When orthorhombic PtTe2 (#63) is calculated with r2SCAN+rVV10, the 450 nm reflectance is 62 %, the 550 nm reflectance is 64 %, the 633 nm reflectance is 65 % and the 650 nm reflectance is 66 %.
We ran HSE06 on rhombohedral CrRbSe2 (#166) and found that its magnetic moment per atom is 0.75 Bohr magnetons per atom.
We ran HSE06 on orthorhombic LaSc4Se6 (#63) and found that its theoretical band gap is 0.00 eV.
We ran r2SCAN+U on orthorhombic CoCs2O4Zn (#70) and found that its spacing between the uppermost valence band and the next one of like spin is 0.01 eV.
When orthorhombic La2Pd3Si3 (#59) is calculated with r²SCAN, the average net Bader charge per La atom is 1.59 e, the average net Bader charge per Pd atom is -0.89 e and the average net Bader charge per Si atom is -0.17 e.
When monoclinic Cl2HfI4K2 (#12) is calculated with HSE06, the theoretical band gap is 3.18 eV.
We ran r²SCAN on a (110) slab of tetragonal BaO3Ti (top layer a half layer of O, then BaTiO) and found that its outward relaxation of surface O atoms relative to the slab center is -0.25 Å.
We ran r²SCAN on triclinic Bi2La4O9 (#1) (at a temperature of 300 K) and found that its median mean free path Λ of thermal energy carriers is 23 nm, its median group speed of heat-conducting phonon modes is 1.8 km/s and its median lifetime of heat-carrying phonons is 11 ps.
When monoclinic Li2MnSe4Y (#10) is calculated with r²SCAN, the principal component of the electric field gradient at the yttrium site is -1.23 ×10²¹ V/m², the Y-site field-gradient asymmetry parameter is 0.52, the principal component of the electric field gradient at the manganese site is 0.47 ×10²¹ V/m², the Mn-site field-gradient asymmetry parameter is 0.25, the magnitude of the Mn quadrupole coupling constant is 3.73 MHz and the highest NQR transition frequency for Mn is 1.11 MHz.
When cubic Laves phase CaNi2 is calculated with r2SCAN, at 300 K with vibrations, the equilibrium volume at 300 K (r2SCAN + phonons) is 15.26 Å³ per atom.
We ran r²SCAN on cubic Ba2O6SbSn (#225) and found that its ε_2 at 0.5 eV excluding the intraband (Drude) term is 0.03, its ε_2 at 0.75 eV excluding the intraband (Drude) term is 2.6, its ε_2 at 1 eV excluding the intraband (Drude) term is 1.7, its ε_2 at 1.25 eV excluding the intraband (Drude) term is 1.1, its ε_2 at 1.5 eV excluding the intraband (Drude) term is 0.76 and its ε_2 at 2 eV excluding the intraband (Drude) term is 0.45.
We ran r2SCAN + spin-orbit coupling on p-type transport in orthorhombic Ag2Ba2O2Se2Zn (#64) and found that its S at carrier concentration 1e+18 cm⁻³ and T = 300 K is 498 μV/K, its S at carrier concentration 1e+19 cm⁻³ and T = 300 K is 304 μV/K, its S at carrier concentration 1e+20 cm⁻³ and T = 300 K is 138 μV/K and its S at carrier concentration 1e+21 cm⁻³ and T = 300 K is 54 μV/K.
We ran r²SCAN on the Ti_Si-V_Si associate in 4H-CSi (#186) (remark: Ti_Si–v_Si(-4) may not be converged; Ti_Si–v_Si can rearrange into a lower defect) and found that its (3-/4-) thermodynamic transition level above the valence band edge is 2.70 eV.
When trigonal Ba3Bi2 (#164) (at a temperature of 300 K) is calculated with r2SCAN+rVV10, the phonon frequency below which 50% of the heat is carried is 25 cm⁻¹ and the phonon frequency below which 90% of the heat is carried is 63 cm⁻¹.
When triclinic F2NReSeY (#1) is calculated with r2SCAN+rVV10, the formation enthalpy is -2.07 eV atom⁻¹.
When the 119Sn Mössbauer spectrum of hexagonal BiC2SnZr4 (#187) is calculated with r²SCAN, the Sn isomer shift relative to CaSnO3 or SnO2 is 2.09 mm/s, the quadrupolar splitting for Sn is 2.58 mm/s, the principal component of the electric field gradient at the tin site is -31.2 ×10²¹ V/m² and the Sn-site field-gradient asymmetry parameter is 0.00.
When orthorhombic AgPuS3Sr (#63) is calculated with r²SCAN, the electron DOS effective mass is 11 m_0, the N_c at 300 K is 8.7e+20 cm⁻³, the energy difference from the first conduction band to the next with the same spin is 0.00 eV, the separation between E_c↑ and E_c↓ is 1.04 eV, the hole effective mass is 0.91 m_0 and the m*_DOS,h is 0.76 m_0.
We ran r²SCAN on Hf4Pd15Al (P4/mmm) and found that its Fermi-level density of states is 0.087 per eV per atom.
We ran r2SCAN+rVV10 on TiH2Te2 (C2/m) and found that its per-atom electron population of the occupied Ti(3d) states is 2.8, its DOS-weighted average of E − E_F over occupied Ti 3d states is -2.40 eV, its per-atom electron population of the occupied H(1s) states is 1.0, its DOS-weighted average of E − E_F over occupied H 1s states is -6.10 eV, its per-atom electron population of the occupied Te(5s) states is 1.8 and its DOS-weighted average of E − E_F over occupied Te 5s states is -11.15 eV.
When a (001) slab of orthorhombic perovskite FeO3Tm (top layer 2 O, then O) is calculated with r2SCAN+U (remark: 4f levels left out), the directionally averaged tensile surface stress is 2.5 N/m.
We ran r2SCAN with HSE06 band edges on the point defect Ba_Rb in tetragonal F6HoNaRb2 (#87) (remark: further charges may be stable) and found that its unpaired electron count at charge +1 is 0.00 and its unpaired electron count at charge 0 is 1.
We ran r²SCAN on rhombohedral ordered WTe0.5S1.5 (#160) and found that its electronic part of the relative permittivity at the r²SCAN level is 11.50.
When monoclinic Al3C3Ti4V2 (#15) is calculated with r²SCAN, the shear modulus is 125 GPa, the elastic modulus is 297 GPa, the Poisson's ratio (μ) is 0.19, the calculated density is 4.34 g/cm3, the bulk modulus (K) is 159 GPa and the universal anisotropy index (5G_V/G_R + K_V/K_R − 6) is 0.06.
We ran GGA-PBEsol on cubic Fe3N4Ni (#215) and found that its spectral reflectance at 589 nm is 67.24 %, its extinction coefficient at 589 nm is 4.197 and its refractive index at 193 nm is 1.220.
When orthorhombic La4O4SSe2 (#38) (at a temperature of 600 K) is calculated with r²SCAN, the lattice thermal conductivity along the a axis is 2.3 W/mK, the phonon thermal conductivity along b is 2.8 W/mK and the κ_lat (c axis) is 1.1 W/mK.
We ran r2SCAN+U on CuRhTeO6 (C2/c) and found that its per-atom electron population of the occupied Cu(3d) states is 9.2, its DOS-weighted average of E − E_F over occupied Cu 3d states is -3.97 eV, its per-atom electron population of the occupied Rh(4d) states is 7.0, its DOS-weighted average of E − E_F over occupied Rh 4d states is -3.15 eV, its per-atom electron population of the occupied Te(5s) states is 0.8 and its DOS-weighted average of E − E_F over occupied Te 5s states is -10.22 eV.
Measurements on Al2FeO4 (Fd-3m) find a volume of 9.69 Å³/atom (diffraction). When Al2FeO4 spinel is calculated with r2SCAN+rVV10, the average volume per atom is 9.6 Å³ per atom.
When orthorhombic CuLa2Si3 (#69) is calculated with r²SCAN, the average net Bader charge per La atom is 1.45 e, the average net Bader charge per Cu atom is -0.61 e and the average net Bader charge per Si atom is -0.76 e.
When orthorhombic Cl2O2S (#43) (under an applied pressure of 4 GPa) is calculated with HSE06+D3, the theoretical band gap is 5.89 eV.
When α-SrSiO3 (C2/c) is calculated with DD-RSH-CAM with spin-orbit coupling, the theoretical band gap is 8.93 eV.
We ran rVV10 on monoclinic ordered PbBrI0.75Cl0.25 (#8) and found that its average volume per atom is 38.4 Å³ per atom.
We ran r²SCAN on Ag4SbSe (P4/mmm) and found that its CIE 1976 lightness is 66, its colour parameter a* is 3, its b* (CIELAB color) is 4 and its C* is 5.